Calculated properties

r2SCAN+rVV10 with HSE06 band edges gives v_{N} in hexagonal BN a 300 K emission peak width (FWHM) for capture of a VBM hole by the 0 charge state of 0.68 eV.
r2SCAN meta-GGA predicts that hexagonal InAg₄Sc [P6/mmm, #191] has a hyperbolic window width of 0.00 eV and a mean ε2 over 800–2500 nm (interband only, no Drude term) of 36.
RPA+ on HSE06's orbitals gives the Na–vacancy pair moving on the Zn sublattice in ZnO (-3 charge state) (remark: The guest and the vacancy have formal charges of one sign, so they may repel, and be kept together only by the definition; this method missed its lab check) an activation energy for migration in the (0 0 1) plane of 1.26 eV.
r2SCAN meta-GGA predicts that orthorhombic CuTmB₅O₁₀ [Ibam, #72] has a volume per atom of 9.7 Å3/atom. Experimentally, CuTmB5O10 (Iba2) has a volume of 9.78 Å³/atom (diffraction).
r2SCAN meta-GGA predicts that tetragonal Al₂Ni₄FeTi [P4/mmm, #123] has a theoretical density of 6.75 g/cc, an energy above the lowest-energy combination of other phases of 52 meV per atom, an E_coh of 4.87 eV/atom and a density of states at the Fermi level of 0.62 per eV per atom.
DD-RSH-CAM gives Cl_{O} in triclinic C₁₇H₁₅N₃O₄S [P-1, #2] (on the 2i (0.48, 0.56, 0.74) site) a transition level ε(+1/0) measured from the VBM of 0.70 eV, a transition level ε(+1/0) measured down from the CBM of 3.65 eV, a transition level ε(0/-1) measured from the VBM of 3.74 eV and a transition level ε(0/-1) measured down from the CBM of 0.61 eV.
r2SCAN meta-GGA predicts that cubic Hg₃NaK₄F₁₂ [Im-3m, #229] has a Drude plasma frequency of 1.28 eV, a Fermi velocity v_F (rms) of 2.11 ×10⁵ m/s, an electrical resistivity times electron MFP of 67.8 ×10⁻¹⁶ Ω m² and a current spin polarisation P of -97 %.
r2SCAN meta-GGA gives tetragonal Sn₂CaSr₂ [P4/mbm, #127] a net spin moment with SOC of 0.39 μB per formula unit.
HSE06 hybrid DFT predicts that Sn on Bi's site in LaBiO4 [C2/c] has a transition level ε(+3/0) measured from the VBM of 1.13 eV, a transition level ε(+3/0) measured down from the CBM of 1.32 eV, a transition level ε(0/-1) measured from the VBM of 1.16 eV and a transition level ε(0/-1) measured down from the CBM of 1.30 eV.
r2SCAN meta-GGA predicts that ScSi [Cmcm] has a mean ε2 over 800–2500 nm (interband only, no Drude term) of 28.
r2SCAN meta-GGA gives monoclinic PdCaBaO₃ [C2/m, #12] a Ba 5p orbital occupancy per atom of 5.8, an occupied Ba 5p band center relative to the valence band maximum of -11.73 eV, a Pd 4d orbital occupancy per atom of 8.6, an occupied Pd 4d band center relative to the valence band maximum of -2.68 eV, an O 2p orbital occupancy per atom of 5.2 and an occupied O 2p band center relative to the valence band maximum of -2.72 eV.
r2SCAN meta-GGA gives CaCu5-type LaCo5 [P6/mmm] an average QTAIM atomic volume of La of 19.7 Å3 and an average QTAIM atomic volume of Co of 13.7 Å3.
r2SCAN+rVV10 gives amorphous Ge₂₃In₆Se₇₁ (remark: a learned potential made the glass; this method failed its lab check; its conductivities tend to be low) a κ_AF(100 K) of 0.125 W/(m K), a κ_AF(150 K) of 0.133 W/(m K), a κ_AF(200 K) of 0.137 W/(m K), a κ_AF(250 K) of 0.139 W/(m K), a κ_AF(400 K) of 0.141 W/(m K) and a κ_AF(500 K) of 0.142 W/(m K).
r2SCAN with HSE06 band edges predicts that HgBeSe2 [Pna21] has a p-type limit of E_F − E_V of -0.27 eV and an n-type doping limit below the CBM of 0.32 eV.
r2SCAN meta-GGA predicts that tetragonal Zn₄Cu₂Ca [I4/mmm, #139] has a rigidity modulus of 43.3 GPa, a Young's modulus (Y) of 112 GPa, a Poisson coefficient of 0.29, a theoretical density of 6.69 g/cc, a bulk modulus B of 88.2 GPa and an A^U of 0.36.
DFT-LDA gives a neutral Ba vacancy (13-fold site) in Ba2S [P4/nmm] (24-atom cell) a N(E) within ~0.4 eV of E_F of 0.650 states/eV per atom.